{"formula": "orthorhombic CdHg2ZnTeS3", "sg": "Amm2", "xc": "PBEsol", "volume [Å³/atom]": 25.7}
{"formula": "monoclinic Sr3CaMg", "sg": "C2/m", "xc": "r2SCAN", "volume [Å³/atom]": 46.1}
{"formula": "tetragonal TlYTe4", "sg": "P4/nmm", "xc": "r2SCAN+rVV10", "volume [Å³/atom]": 32.7}
{"formula": "hexagonal gadolinium trihydride (GdH3)", "sg": "P6_3/mmc", "measured": "GdH3 (P-3c1): volume 10.13 Å³/atom (diffraction)", "xc": "r2SCAN", "volume [Å³/atom]": 10.0}
{"formula": "monoclinic RbAuH4", "sg": "C2/c", "xc": "r2SCAN", "volume [Å³/atom]": 17.2}
{"formula": "orthorhombic IrCuO4", "sg": "Cmmm", "xc": "vdW-DF", "remark": "doubtful", "volume [Å³/atom]": 11.3}
{"formula": "TlAc2PaS6", "sg": "R3", "xc": "r2SCAN+rVV10", "volume [Å³/atom]": 30.5}
{"formula": "orthorhombic V12Ga3Ge", "sg": "Pmmm", "xc": "r2SCAN", "volume [Å³/atom]": 13.4}
{"formula": "trigonal Al2ZrN3", "sg": "P3m1", "xc": "r2SCAN", "volume [Å³/atom]": 11.0}
{"formula": "Mg4ZnTe5", "sg": "R3m", "xc": "LDA", "volume [Å³/atom]": 31.8}
{"formula": "CaMoON2", "sg": "P1", "xc": "r2SCAN", "volume [Å³/atom]": 12.3}
{"formula": "cubic YScN2", "sg": "Fd-3m", "xc": "r2SCAN", "volume [Å³/atom]": 13.0}
{"formula": "rhombohedral sodium lutetium sulfide (NaLuS2)", "sg": "R-3m", "measured": "volume 21.69 Å³/atom (300 K, diffraction)", "xc": "r2SCAN", "volume [Å³/atom]": 21.6}
{"formula": "hexagonal Y3Mg3CuAuAl", "sg": "P-6", "xc": "r2SCAN", "volume [Å³/atom]": 22.6}
{"formula": "orthorhombic HfVAl", "sg": "Amm2", "xc": "r2SCAN", "volume [Å³/atom]": 17.1}
{"formula": "monoclinic Rb2TeO2F4", "sg": "C2/m", "xc": "r2SCAN", "volume [Å³/atom]": 16.9}